{"formula": "double perovskite La₂ZnPtO₆", "xc": "DFT (r2SCAN)", "calculated lowest direct bandgap [eV]": 2.11}
{"formula": "Tl₃VO₃S", "sg": "P6₃, hexagonal", "xc": "DFT (r2SCAN)", "calculated lowest direct bandgap [eV]": 2.91}
{"formula": "Ta2O4(TeO3)", "sg": "C2", "xc": "hybrid DFT (HSE06)", "calculated lowest direct bandgap [eV]": 4.36, "calculated band gap in the presence of spin-orbit coupling [eV]": 4.09}
{"formula": "HeAlF₃", "sg": "P-62m, hexagonal", "xc": "hybrid DFT (HSE06)", "calculated lowest direct bandgap [eV]": 11.62}
{"formula": "orthorhombic Ga2Se3", "sg": "Imm2", "xc": "hybrid DFT (HSE06)", "calculated lowest direct bandgap [eV]": 1.68, "mass density [g/cm³]": 4.88, "formation energy with respect to competing phases [meV atom⁻¹]": 6, "observed": "Ga2Se3 (α, sphalerite, F-43m): smallest direct gap = 2.1 eV"}
{"formula": "K₂CuNbSe₄", "sg": "Fddd, orthorhombic", "xc": "hybrid DFT (HSE06)", "calculated lowest direct bandgap [eV]": 2.30}
{"formula": "wurtzite MnSe", "xc": "DFT-PBE", "calculated lowest direct bandgap [eV]": 1.60, "observed": "MnSe (P63mc): band gap = 3.5 eV (nanostructure, optical gap)"}
{"formula": "Mg₂ZnO₃", "sg": "I4/mmm, tetragonal", "xc": "hybrid DFT (HSE06)", "calculated lowest direct bandgap [eV]": 5.20}
{"formula": "CaCdZnN₂", "sg": "P3m1, trigonal", "xc": "DFT (r2SCAN)", "calculated lowest direct bandgap [eV]": 0.29}
{"formula": "RbGeCl₃", "sg": "P2₁/m, monoclinic", "xc": "HSEsol", "calculated lowest direct bandgap [eV]": 4.52, "mass density [g/cm³]": 2.89, "formation energy with respect to competing phases [meV atom⁻¹]": -30, "observed": "optical gap = 3.9 eV (powder, UV-visible absorption edge)"}
{"formula": "Na₃RhH₄", "sg": "I4/mmm, tetragonal", "xc": "hybrid DFT (HSE06)", "calculated lowest direct bandgap [eV]": 1.51}
{"formula": "NaCrSi2O6", "sg": "C2/c", "xc": "r²SCAN+rVV10", "calculated lowest direct bandgap [eV]": 3.00}
{"formula": "Mn2As2O7", "sg": "C2/m", "xc": "r²SCAN+U", "calculated lowest direct bandgap [eV]": 2.73}
{"formula": "K₂VO₂N", "sg": "Cmce, orthorhombic", "xc": "hybrid DFT (HSE06)", "calculated lowest direct bandgap [eV]": 2.85}
{"formula": "LiAlC", "sg": "P4/nmm, tetragonal", "xc": "hybrid DFT (HSE06)", "calculated lowest direct bandgap [eV]": 3.75}
{"formula": "KLuInF7", "sg": "Amm2", "xc": "hybrid DFT (HSE06)", "calculated lowest direct bandgap [eV]": 7.13}
{"formula": "InBO2", "sg": "R-3m", "xc": "hybrid DFT (HSE06)", "calculated lowest direct bandgap [eV]": 1.25}
{"formula": "KTaN₂", "sg": "I-42d, tetragonal", "xc": "r²SCANh", "calculated lowest direct bandgap [eV]": 3.71, "mass density [g/cm³]": 5.64, "observed": "KTaN2 (Pbca): band gap = 2.5 eV (powder, diffuse reflectance)"}
{"formula": "K2ZnPdF6", "sg": "Fm-3m", "xc": "DFT (r2SCAN)", "calculated lowest direct bandgap [eV]": 1.72}
{"formula": "Li₂MgSiO₄", "sg": "I-4, tetragonal", "xc": "DFT (r2SCAN)", "calculated lowest direct bandgap [eV]": 6.24}
{"formula": "monoclinic Ho₂O₃", "xc": "hybrid DFT (HSE06)", "remark": "4f levels left out", "calculated lowest direct bandgap [eV]": 5.84, "observed": "Ho2O3 (Ia-3): band gap = 5.3 eV"}
{"formula": "chalcopyrite CuGaTe2", "sg": "I-42d", "xc": "HSEsol", "calculated lowest direct bandgap [eV]": 1.40, "calculated band gap in the presence of spin-orbit coupling [eV]": 1.15, "mass density [g/cm³]": 6.05, "formation energy with respect to competing phases [meV atom⁻¹]": -73, "observed": "band gap = 1.23 eV (chalcopyrite), density = 5.99 g/cm³ (chalcopyrite)"}
{"formula": "TlCu(CO3)(OH)", "sg": "P63/m", "xc": "r²SCAN+rVV10", "calculated lowest direct bandgap [eV]": 1.66}
{"formula": "BiF₅", "sg": "I4/m, tetragonal", "xc": "r²SCAN+rVV10", "calculated lowest direct bandgap [eV]": 3.03}
{"formula": "PbSnS₂", "sg": "Pmn2₁, orthorhombic", "xc": "hybrid DFT (HSE06)", "calculated lowest direct bandgap [eV]": 0.24}
{"formula": "Ba₂ZnN₂", "sg": "I4/mmm, tetragonal", "xc": "hybrid DFT (HSE06)", "calculated lowest direct bandgap [eV]": 1.28}
{"formula": "SrPa₂O₆", "sg": "P6₃/mcm, hexagonal", "xc": "DFT (r2SCAN)", "calculated lowest direct bandgap [eV]": 3.73}
{"formula": "Cu₂O(SeO₄)", "sg": "C2/m, monoclinic", "xc": "DFT (r2SCAN)", "calculated lowest direct bandgap [eV]": 1.09}
{"formula": "AcF3", "sg": "P63/mmc", "xc": "hybrid DFT (HSE06)", "calculated lowest direct bandgap [eV]": 9.10}
{"formula": "CoHf2SbTe2", "sg": "R3m", "xc": "hybrid DFT (HSE06)", "calculated lowest direct bandgap [eV]": 0.92}
{"formula": "Cu₃NbO₄", "sg": "Cmmm, orthorhombic", "xc": "r²SCAN+rVV10", "calculated lowest direct bandgap [eV]": 0.50}
{"formula": "beta-OsP₄", "xc": "r²SCAN+rVV10", "calculated lowest direct bandgap [eV]": 1.65, "observed": "band gap = 0.6 eV (h, triclinic, powder, 450 to 500 K, thermal gap, twice the resistivity activation energy, resistivity vs temperature)"}